Computed values

r²SCAN run on CoRh2 (P4/nmm, No. 129) finished: V/N = 12.9 A^3/atom
vdW-DF2 run on Cu3SbSe3 (Pnma) finished: V/N = 24.4 A^3/atom [measured: volume 20.70 Å³/atom (diffraction)]
r²SCAN run on TlPt2S3 (P-3m1, No. 164) finished: V/N = 22.3 A^3/atom
PET-MAD-S 1.6 (machine-learned potential) run on Rh2AgGa2 (P4/mbm, No. 127) finished: V/N = 14.7 A^3/atom
HSE06 run on NbW2S4 (C2/m, No. 12) finished: V/N = 16.4 A^3/atom
PBEsol run on nickel tungstate (NiWO4) (P-1, No. 2) (remark: not the ground state; doubtful: it relaxed to a cell whose proportions differ from the given one's by over 8%) finished: V/N = 10.4 A^3/atom [measured: NiWO4 (P2/c): volume 10.65 Å³/atom (diffraction)]
r²SCAN run on Ca3Pd2Ag2 (Cmmm, No. 65) finished: V/N = 23.2 A^3/atom
r²SCAN run on ScGa2Al (P4/mmm) finished: V/N = 16.8 A^3/atom
PET-OMAD-S (machine-learned potential) run on Hf3SiC (Cmcm, No. 63), -1.6% biaxial strain in the (001) plane finished: V/N = 15.8 A^3/atom
MACE-MPA-0 (machine-learned potential) run on CrPt4 (P-1, No. 2) finished: V/N = 15.1 A^3/atom
r²SCAN+rVV10 run on Y5Pd2Te2 (Cmce, No. 64) finished: V/N = 26.1 A^3/atom
r²SCAN run on RbNa2AgO2 (Pnnm, No. 58) finished: V/N = 18.9 A^3/atom
r²SCAN run on defect chalcopyrite mercury gallium telluride finished: V/N = 32.7 A^3/atom
r²SCAN run on La3In3Ga (C2/m) finished: V/N = 29.8 A^3/atom
r²SCAN run on CdAgBi (P6_3mc, No. 186) finished: V/N = 25.6 A^3/atom
r²SCAN+rVV10 run on BaInBrCl2 (P2_1/m, No. 11) finished: V/N = 33.4 A^3/atom
r²SCAN run on La3NiPt3 (Imm2, No. 44) finished: V/N = 23.6 A^3/atom
rVV10 run on ordered AuBr0.5I0.5 (P-42_1m, No. 113), at 0.5 GPa finished: V/N = 29.8 A^3/atom
r²SCAN+U run on Ac3CoO6 (Cmc2_1, No. 36) finished: V/N = 17.4 A^3/atom
r²SCAN run on Y2W3Si4 (P2_1/c, No. 14) finished: V/N = 16.7 A^3/atom
SevenNet-0 (machine-learned potential) run on Sn2Ge9Pb (P3m1, No. 156) finished: V/N = 27.5 A^3/atom
HSE06 run on InPd4Bi3 (Imm2) finished: V/N = 21.7 A^3/atom
r²SCAN run on Mg2Pd8Te (Immm, No. 71) finished: V/N = 16.4 A^3/atom
PBEsol run on CdPb7Te8 (R3m, No. 160) finished: V/N = 42.6 A^3/atom